DFT results

| crystal | symmetry | case | theory | remark | result | experiment |
|---|---|---|---|---|---|---|
| Fe1 Rb1 Se3 Yb1 | Cmcm | - | r2SCAN+rVV10 | - | Yb spin moment magnitude (with SOC) 0.25 μB; Fe spin moment magnitude (with SOC) 3.38 μB | - |
| Nb1 Ni2 Sn1 | Fm-3m | - | RPBE | - | compressional wave velocity vp 4.79 km/s; shear sound velocity 1.94 km/s; TD 251 K | Debye temperature = 206 K (calorimetric, low-temperature specific heat) |
| ScFeGe | P-62m | - | r2SCAN | - | E_form -0.6 eV atom⁻¹ | - |
| Nb1 O1 Sc2 Zr1 | P4/mmm | - | r2SCAN | - | shear modulus G 66.6 GPa; Young's modulus E 170 GPa; Poisson's ratio ν 0.27; density 5.52 g/cm3; K 125 GPa; universal anisotropy index A^U 0.41 | - |
| F1 O3 Sc1 Te1 | Pnna | point defect V(O), site 8e at 0.06 0.55 0.59 | r2SCAN with HSE06 band edges | - | zero-phonon line energy E_ZPL for capture of a hole by the defect with charge +1 2.34 eV; lattice relaxation energy for hole capture by the +1 charge state 1.79 eV; average phonon energy for hole capture in charge state +1 39 meV; lower limit of the Huang-Rhys parameter for hole capture at q = +1 46.5; crossing-point barrier for nonradiative multiphonon hole capture by the center in charge state +1 0.04 eV | - |
| As3 Mo3 Rb2 | P-6m2 | - | r2SCAN+rVV10 | - | incompressibility 42 GPa | - |
| cristobalite-type boron orthophosphate | - | point defect V(O) | r2SCAN with HSE06 band edges | further charges may be stable | charge-state transition level (2+/+) referenced to the VBM 2.28 eV; charge-state transition level (2+/+) under the CBM 7.24 eV; charge-state transition level (+/0) referenced to the VBM 2.83 eV; charge-state transition level (+/0) under the CBM 6.69 eV | - |
| Ca2 Ge3 Mg1 Pt4 | P-4m2 | - | r2SCAN | - | abs. cross section per particle volume (small sphere in water, 400–700 nm) 27 μm²/μm³; abs. cross section per particle volume (small sphere in water, 700–1350 nm) 6.5 μm²/μm³ | - |
| Ir2 La1 Ti1 Zr1 | I-4m2 | - | r2SCAN | - | unscreened free-electron (Drude) plasma energy 3.33 eV; lowest bare plasma energy over all polarisations 2.82 eV; lowest-energy plasmon 12.47 eV; plasmonic figure of merit −ε′/ε″ at 633 nm 0.16; percentage of solar radiation absorbed by an opaque slab 46 %; luminous transmittance of a 10 nm thick film 28 % | - |
| Au6 Mg1 Y5 | Immm | - | r2SCAN | - | abs. cross section per particle volume (small sphere in water, 400–700 nm) 30 μm²/μm³; abs. cross section per particle volume (small sphere in water, 700–1350 nm) 5.6 μm²/μm³ | - |
| F10 Sr1 Zr2 | C2/c | holes | r2SCAN with spin–orbit coupling | The holes are so heavy that they may hop rather than move in bands, which the calculation assumes | thermopower at 900 K for a doping level of 1e+18 cm⁻³ 845 μV/K; thermopower at 900 K for a doping level of 1e+19 cm⁻³ 647 μV/K; thermopower at 900 K for a doping level of 1e+20 cm⁻³ 448 μV/K; thermopower at 900 K for a doping level of 1e+21 cm⁻³ 248 μV/K | - |
| Ba2 O4 V1 | I4/mmm | - | r2SCAN | - | net spin moment 0.0 μB per atom | - |
| Cs1 F3 Fe1 | Cmmm | - | HSE06 | - | theoretical smallest direct band-gap energy Eg,dir 4.18 eV | - |
| (1 0 0)-oriented potassium peroxodisulfate surface | P-1 | K termination above O | r2SCAN | - | surface energy γ 0.2 J m-2 | - |
| C₈H₄F₃N | P2₁/c | point defect V(H), site 4e at 0.1 0.15 0.89, in equilibrium with the phases into which the crystal would decompose | r2SCAN+rVV10 with HSE06 band edges | - | defect formation energy at the valence band maximum (q = +1) -0.79 eV; defect formation energy at the valence band maximum (q = 0) 1.57 eV; defect formation energy at the valence band maximum (q = -1) 5.99 eV | - |
| Ba3Sc2WO9 | P-3m1 | holes | r2SCAN with spin–orbit coupling | - | maximum power factor per unit relaxation time (PF/τ) at 300 K 26 ×10¹⁰ W/(m K² s); maximum power factor per unit relaxation time (PF/τ) at 600 K 45 ×10¹⁰ W/(m K² s); maximum power factor per unit relaxation time (PF/τ) at 900 K 53 ×10¹⁰ W/(m K² s) | - |
| Ga1 Ti1 V4 | Cmmm | - | r2SCAN | - | shear modulus G 67.5 GPa; Young's modulus E 172 GPa; Poisson's ratio ν 0.27; density 6.12 g/cm3; K 125 GPa; universal anisotropy index A^U 0.21 | - |
| B2 Co3 Tm1 | P6/mmm | - | r2SCAN | - | bulk resistivity times mean free path along the axis where the product is largest 25.7 ×10⁻¹⁶ Ω m²; spin polarization P of the electric current 22 % | - |
| Cs1 K7 Si8 | Pa-3 | - | HSE06 | - | theoretical band-gap energy 2.2 eV | - |
| In2 Nb1 Pt9 | P4/mmm | - | r2SCAN | - | E_form -0.6 eV atom⁻¹ | - |
| Ba1 Fe1 O10 Si4 | P4/ncc | - | r2SCAN+U | - | theoretical smallest direct band-gap energy Eg,dir 3.90 eV | - |
| half-Heusler TiPtSn | F-43m | - | r2SCAN | - | temperature coefficient of the conduction band edge at 300 K (fixed lattice) -0.08 meV/K; zero-point renormalization of the conduction band minimum at fixed lattice parameters -12 meV; CB edge energy shift ΔEc at 300 K excluding lattice expansion -31 meV | - |
| SrAsS3 | P1 | - | r2SCAN+rVV10 | - | shear modulus G 7.2 GPa; Young's modulus E 19.7 GPa; Poisson's ratio ν 0.37; density 3.12 g/cm3; K 22.9 GPa; universal anisotropy index A^U 6.5 | - |
| Nb1 Si2 Ta2 | P4/mbm | - | PBEsol | - | mean density of states in a window of roughly ±0.2 eV centred on EF 0.610 states/eV per atom | - |